Simulation summary

With r2SCAN, we obtain for CuGaTeS (Cc, no. 9) an electron effective mass for density of states calculations of 0.13 m0, an effective density of states at the conduction band edge at 300 K of 1.2e+18 per cm³, an energy of the next conduction band above the lowest one of 0.94 eV, a hole effective mass m_p* of 0.50 m0, a density of states effective mass of holes of 0.62 m0 and a valence band effective density of states N_v at 300 K of 1.2e+19 per cm³.

With r2SCAN+rVV10, we obtain for Y6Si2PTe3 (C2/m, no. 12) a density of states at the Fermi level with spin-orbit coupling of 0.20 per eV per atom.

With r2SCAN+rVV10, we obtain for RbNa2SbS4 (I-42m) an E_form of -1.00 eV per atom.

Calculations on beta-beryllia with HSE06 yield a computed E_g^dir of 9.18 eV. As measured, BeO (wurtzite, P63mc) has a band gap of 10.6 eV.

With r2SCAN, we obtain for Zr4CS (C2/m, no. 12) (remark: elastically unstable) an elastic constant C11 of 235 GPa, an elastic constant C12 of 40.6 GPa, an elastic constant C13 of 74.8 GPa, an elastic constant C22 of 245 GPa, an elastic constant C23 of 80.0 GPa and an elastic constant C33 of 189 GPa.

Calculations on a (001)-oriented surface of Zr2Se3S (Pm, no. 6) with r2SCAN+rVV10 yield an E_surf of 0.16 J/m^2.

Calculations on Ba2InPaO6 (Fm-3m, no. 225) with r2SCAN yield an energy above the convex hull of 0.0 meV/atom, a cohesive energy E_c of 6.13 eV per atom, a volumetric mass density of 7.39 g/cm³ and a formation energy with SOC of -3.150 eV per atom.

With r2SCAN+rVV10, we obtain for C14H14FNO2 (P-1) a principal EFG component V_zz at the N site of -6.63 ×10²¹ V/m², an EFG asymmetry parameter η at the N site of 0.33, an absolute value of eQV_zz/h at the nitrogen nucleus of 3.28 MHz, a maximum nitrogen nuclear quadrupole resonance (NQR) frequency of 2.73 MHz, a principal EFG component V_zz at the F site of 27.7 ×10²¹ V/m² and an EFG asymmetry parameter η at the F site of 0.17.

Calculations on rhombohedral Bi(01-15) on a tetragonal Pb2ZrTiO6(110) [perovskite (100)] substrate with r2SCAN+rVV10 (remark: this method failed a lab check: work of separation) yield a separation work of 0.38 J/m^2.

With r2SCAN, we obtain for a (112)-oriented surface of α-sodium aluminium hydride (outermost layer H, subsurface H) a mean of the two principal surface stresses (tension positive) of 0.3 N/m.

With r2SCAN shifted to the HSE06 gap, we obtain for HgP2H4 (Cc, no. 9) a threshold energy for direct absorption of 1 per micrometer of 3.37 eV, a computed onset energy in excess of the band gap E_g of 0.08 eV, a threshold energy for direct absorption of 10 per micrometer of 3.71 eV, an optical absorption coefficient for vertical transitions at a wavelength of 589 nm of 0.00 per μm and a maximum theoretical PV efficiency for a 0.5-micrometer-thick absorber (direct absorption only) of 1.8 %.

Calculations on amorphous Fe57B23Ta20 with r2SCAN (remark: a learned potential made the glass) yield a gravimetric density of 10.157 g/cm³ and a formation energy of -0.007 eV per atom.

With r2SCAN, we obtain for NiPd3 (I4/mmm, no. 139) a plasma frequency of 5.54 eV, a √⟨v_F²⟩ of 3.91 ×10⁵ m/s, a bulk resistivity × electron mean free path of 8.07 ×10⁻¹⁶ Ω m², a minimum plasma frequency of 5.33 eV, a maximum plasma energy ħω_p of 5.64 eV and a resistivity scaling figure of merit ρλ for the best axis of 7.49 ×10⁻¹⁶ Ω m².

Calculations on YZrGa (P6_3/mmc, no. 194) with r2SCAN yield a maximum local magnetic moment of 0.89 μB, a net magnetization of 0.29 T, a magnitude of the spin polarisation P at the Fermi energy of 9 % and an energy by which FM order is favored over the best competing order of 9 meV per magnetic atom.

With r2SCAN+rVV10, we obtain for C10H11CdNO8 (P-1, no. 2) a mean Bader charge on nitrogen atoms of -1.19 e, a mean Bader charge on hydrogen atoms of 0.38 e, a mean Bader charge on cadmium atoms of 1.40 e, a mean Bader charge on carbon atoms of 0.57 e and a mean Bader charge on oxygen atoms of -1.26 e.

Calculations on Y2PdGa (P2_1/m, no. 11) with r2SCAN yield a PDOS(E_F) of yttrium 4d orbitals per eV per atom of Y of 0.65, a PDOS(E_F) of palladium 4d orbitals per eV per atom of Pd of 0.14, a PDOS(E_F) of gallium 4s orbitals per eV per atom of Ga of 0.023 and a PDOS(E_F) of gallium 4p orbitals per eV per atom of Ga of 0.75.

With r2SCAN, we obtain for CaCo2AsP (I4mm, no. 107) a minimum Co–P interatomic distance of 2.20 Å, a minimum Co–As interatomic distance of 2.32 Å and a minimum Ca–As interatomic distance of 3.06 Å.

Calculations on the 119Sn Mössbauer spectrum of Y4SnTe3 (Cmmm) with r2SCAN+rVV10 yield a chemical isomer shift of tin relative to SnO2 or CaSnO3 of 1.84 mm/s, a ΔE_Q(Sn) of 0.07 mm/s, a principal EFG component V_zz at the Sn site of 0.75 ×10²¹ V/m² and an EFG asymmetry parameter η at the Sn site of 0.99.

With r2SCAN+rVV10, we obtain for C10H10O6 (P-1, no. 2) an energy above the convex hull of 212 meV/atom, a cohesive energy E_c of 5.00 eV per atom and a volumetric mass density of 1.68 g/cm³.

Calculations on Ca4MgN (Cmcm, no. 63) with r2SCAN+rVV10 yield a volumetric mass density of 1.95 g/cm³.

With r2SCAN, we obtain for LiAm2O3 (Immm) an Am 6d orbital occupancy per atom of 1.2, a normalized first moment of the occupied Am 6d projected density of states about E_F of -4.65 eV, an Am 5f orbital occupancy per atom of 6.5, a normalized first moment of the occupied Am 5f projected density of states about E_F of -0.83 eV, an O 2p orbital occupancy per atom of 4.8 and a normalized first moment of the occupied O 2p projected density of states about E_F of -4.60 eV.

Calculations on W2B3 (Imm2, no. 44) with r2SCAN yield a bulk modulus of 342 GPa.

With r2SCAN+rVV10, we obtain for Fm-3m Au(111) on R-3c NdAlO3(0001), fit 4 (remark: this method failed a lab check: work of separation) a separation work of 0.670 J/m^2.

With r2SCAN, we obtain for yttrium oxyorthogermanate (P2_1/c, no. 14) an average Y vibrational frequency ω_av of 193 1/cm, an average Ge vibrational frequency ω_av of 301 1/cm and an average O vibrational frequency ω_av of 438 1/cm.